Calculated properties

C4H10Cl2N10Zn (C2/c) by r2SCAN+rVV10 → calculated smallest direct gap 4.699 eV
ScGa2Al2N5 (R3m), +1% biaxial strain in the (0001) plane by GW (G0W0 from HSE06) → calculated smallest direct gap 4.103 eV
In$_{2}$AlP$_{2}$As (I$\bar{4}$m2, No. 119), 1 GPa by DD-RSH-CAM → calculated smallest direct gap 1.688 eV
Ga4Al2As3P3 (P3m1) by DFT (LDA) → calculated smallest direct gap 0.951 eV
BiSbSeTe$_{2}$ (P2/m, No. 10), uniaxial strain ∥ [010]: +1.5%, transverse dimensions constant by HSE06+D3(BJ) → calculated smallest direct gap 0.189 eV, energy relative to the unstrained cell 1.946 meV/atom, uniaxial stress, positive in tension 1.376 GPa
MgSn$_{3}$O$_{4}$ (P4mm, No. 99) by r2SCAN0 → calculated smallest direct gap 2.460 eV
hafnium silicate (HfSiO$_{4}$) (Cmmm, No. 65), -2.4% (010) biaxial strain by DFT-HSE06 → calculated smallest direct gap 3.671 eV, hole mass (harmonic mean over directions) 1.633 m_e, mean in-plane stress, positive in tension -22.65 GPa
C$_{6}$H$_{18}$BGaO (P2$_{1}$/c, No. 14), 2 GPa by rev-vdW-DF2 → calculated smallest direct gap 5.709 eV
ferroelectric sodium nitrite by revPBE0 → calculated smallest direct gap 5.486 eV [experiment: optical gap 3.22 eV (77 K, optical absorption onset)]
ordered Hf$_{0.5}$Zr$_{0.5}$S$_{3}$ (Pm, No. 6) by LAK → calculated smallest direct gap 1.732 eV
ordered Hf$_{0.5}$Zr$_{0.5}$O$_{2}$ (Cmmm, No. 65), 3 GPa by WC → calculated smallest direct gap 3.634 eV
scheelite-type barium tungstate, 1.5 GPa by WC → calculated smallest direct gap 4.586 eV